First ionization energy
- La: 5.58 eV
- Ce: 5.54 eV